PBEsol run on face-centered cubic La finished: volume per atom = 34.1 Å³ per atom; vs measured: volume = 37.03 Å³/atom (diffraction)
r2SCAN run on Ta3Ru4Ga [Im-3m, #229] (remark: the magnetic order is undecided) finished: maximum local moment m_max = 0.22 μ_B, Js = 0.08 T, modulus of the electron spin polarization P(EF) = 33 %, energy change from FM to the most stable non-FM ordering = 1.9 meV per magnetic atom
PBE run on Hf3NbC4 [Pm-3m, #221] finished: arithmetic mean of the Voigt and Reuss shear moduli = 197.0 GPa, E_Hill = 470.3 GPa, largest normal-mode wavenumber at the simulation cell's Brillouin-zone center = 587.0 cm^-1, mixing energy relative to HfC and NbC in the Fm-3m structure = -6.135 meV/atom, Poisson's ratio (Hill) = 0.193, polycrystalline longitudinal sound velocity = 6.714 km/s
rigid-ion Morse (force field) run on MgZnO2 [R3m], +1.5% biaxial strain in the (0001) plane, other dimensions held finished: energy relative to the unstrained structure = 5.031 meV/atom, avg. in-plane stress (+ = tension) = 4.371 GPa